Within LDA (VWN), a sheet of SrGe2As2 (R-3m) (1 layer) is found to have a theoretical Eg^dir of 0.581 eV.
Within DD-r²SCANH, TlPF6 (R-3m) (+1.6% biaxial strain in the (0001) plane) is found to have a theoretical Eg^dir of 9.902 eV.
Within r²SCAN, Pr4NdN5 (I4) (remark: 4f levels left out) is found to have an energy above the convex hull of 0.0 meV/atom and a density ρ of 7.32 g/cm³.
U3Si2C2 (I4/mmm) was studied in r²SCAN, where its formation energy from the elements equals -0.40 eV atom⁻¹.
Within r²SCAN+rVV10, Si2O3Cl2 (I-42d) is found to have a net magnetization of 0.00 μB per atom.
BaZrS3 (barium zirconium sulfide) (C2/m) was studied in r²SCAN + spin-orbit coupling, where its valence-band spin splitting equals 0.00 meV, its linear spin-splitting coefficient for holes equals 0.00 eV Å, its energy separation of the spin-split conduction bands equals 0.00 meV and its spin-splitting coefficient αCB equals 0.00 eV Å.
Within r²SCAN, Y6NpO12 (R-3) is found to have a formation energy from the elements of -3.78 eV atom⁻¹.
Ce2N2Se (P-3m1) was studied in r²SCAN, where its rms vibrational amplitude of cerium in the c direction at 298 K equals 0.063 angstrom, its √⟨u_⊥c²⟩ of Ce at 298 K equals 0.065 angstrom, its rms vibrational amplitude of nitrogen in the c direction at 298 K equals 0.079 angstrom, its √⟨u_⊥c²⟩ of N at 298 K equals 0.085 angstrom, its rms vibrational amplitude of selenium in the c direction at 298 K equals 0.075 angstrom and its √⟨u_⊥c²⟩ of Se at 298 K equals 0.083 angstrom.
ZrPdSn (F-43m) was studied in HSE12s (remark: without LO-TO splitting), where its top zone-centre optical mode equals 198 cm-1.
ZnLaPtAu (R3m) was studied in GGA-PBEsol, where its lowest Γ-point phonon frequency excluding acoustic modes (imaginary reported as negative) equals 78.27 cm-1, its e-ph resistivity at 300 K (I ∥ ab) equals 12.88 micro-ohm cm, its phonon-limited resistivity along the c axis at 300 K equals 27.30 micro-ohm cm, its electron-phonon coupling strength λ equals 0.318 and its electronic MFP λe (T = 300 K) equals 9.921 nm.
Bi2FeO(SeO3)2Cl3 (P2_1/m) was studied in r²SCAN+U+rVV10, where its volume per atom equals 16.6 Å³/atom. When it is measured, the volume is 16.77 Å³/atom (90 K, diffraction).
TiMnRhGe (F-43m) was studied in r²SCAN, where its C11 equals 377 GPa, its C12 equals 145 GPa and its C44 equals 117 GPa.
Hf2TaAl (P4/mmm) was studied in r²SCAN, where its volume per atom equals 19.4 Å³/atom.
CsAgMoCl6 (P312) was studied in r²SCAN+U+rVV10, where its effective valence band density of states (300 K) equals 2.8e+20 cm⁻³, its valence-band separation Ev1 − Ev2 within the VBM spin channel equals 0.00 eV and its E_VBM − E_VBM(opposite spin) equals 0.19 eV.
Mn2CrSbS6 (C2/c) was studied in r²SCAN+rVV10, where its volume per atom equals 20.5 Å³/atom.
Ca2MgAu2 (C2/m) was studied in r²SCAN, where its occupation n_5d per Au atom equals 9.8 and its mean energy of the filled gold 5d states measured from the Fermi level equals -4.92 eV.
KNa2At3 (I4/mmm) was studied in r²SCAN+rVV10 shifted to the HSE06 gap, where its static refractive index n(0) equals 1.92, its electronic dielectric constant equals 3.69, its 589 nm refractive index equals 1.99, its double refraction at long wavelengths equals 0.001, its birefringence (λ = 589 nm) equals 0.002 and its V-number equals 17.
Within r²SCAN, the (0001) surface plane of YV6Sn6 (P6/mmm) (top layer 2 Sn, then Sn and, on the other side, top layer Sn, then 3 V) is found to have a mean surface excess energy per unit area of 1.40 J/m² and a mean tensile surface stress τ (in-plane average) of 3.3 N/m.
Within HSE, NiVO4 (Cm) is found to have a theoretical band-gap energy of 1.60 eV.
Within r²SCAN, RbLuF4 (Cmcm) is found to have a NN Lu–F separation of 2.09 angstrom and a NN Rb–F separation of 2.86 angstrom.
Within vdW-DF3-opt2, SbTeBr (P2_1/m) is found to have a volume per atom of 33.8 Å³/atom.
Within r²SCAN, Ca3UO6 (tricalcium uranate) (P2_1/c) is found to have a volume per atom of 14.1 Å³/atom. Experimentally, Ca3UO6 (P21) has a volume of 14.16 Å³/atom (diffraction).
Within r²SCAN+rVV10, CsYSe4 (P4/nbm) (300 K) is found to have a median heat-carrier speed in the most thermally conductive direction of 1.6 km/s and a τ_median of heat carriers along the axis of largest κ of 8.6 ps.
Within r²SCAN, BaCuSi4O10 (Han blue) (P4/ncc) is found to have a density-of-states mass of conduction electrons of 16 m0, an effective density of states for electrons at T = 300 K of 1.6e+21 cm⁻³, an energy separation to the next conduction band of the same spin of 0.00 eV, an exchange splitting between the conduction band minima of the two spin channels of 1.98 eV, a mh* (DOS) of 13 m0 and an effective valence band density of states (300 K) of 1.2e+21 cm⁻³.
Within r²SCAN, Sc8Ni2Rh (C2/m) is found to have a bare Drude plasma energy of 1.81 eV, an unscreened plasma energy (minimum over polarisation directions) of 1.38 eV, an energy of the lowest-lying plasmon of 13.02 eV, a total solar absorptance of an opaque surface of 48 %, a luminous transmittance of a 10 nm thick film of 29 % and a spectral extent of optical hyperbolicity of 0.00 eV.
Within r²SCAN, V2Co3Pt3 (Pmmm) is found to have a volume per atom of 13.1 Å³/atom.
Within HSE, SiS2 (I-42d) is found to have a formation energy from the elements of -0.74 eV atom⁻¹. In the lab, SiS2 (Ibam) shows a formation enthalpy of -250.6 kJ/mol (298 K).
Zn3S2Te (Imm2) was studied in HSEsol, where its theoretical Eg^dir equals 2.009 eV.
Within r²SCAN+U, MnGeSiO6 (Pmn2_1) is found to have a maximum magnetic moment on an individual atom of 2.50 μB, a saturation magnetisation μ_0M_s of 0.00 T and an energetic preference for ferromagnetism over the lowest-lying alternative ordering of -18 meV per magnetic atom.
K3Ni2PaO6 (C2/m) was studied in r²SCAN+U, where its energy above the convex hull equals 82 meV/atom, its density ρ equals 5.63 g/cm³ and its formation energy per atom including spin-orbit coupling equals -2.182 eV atom⁻¹.
Within HSE12, XeC2O4F2 (C2/m) ((100) plane strained biaxially by -4.5%) is found to have a me* of 2.43 m0.
CoB2O4 (C2/c) was studied in r²SCAN+U, where its shear modulus G equals 104 GPa, its E-modulus equals 265 GPa, its ν equals 0.27, its density ρ equals 4.35 g/cm³, its bulk modulus under hydrostatic loading equals 190 GPa and its A^U equals 0.68.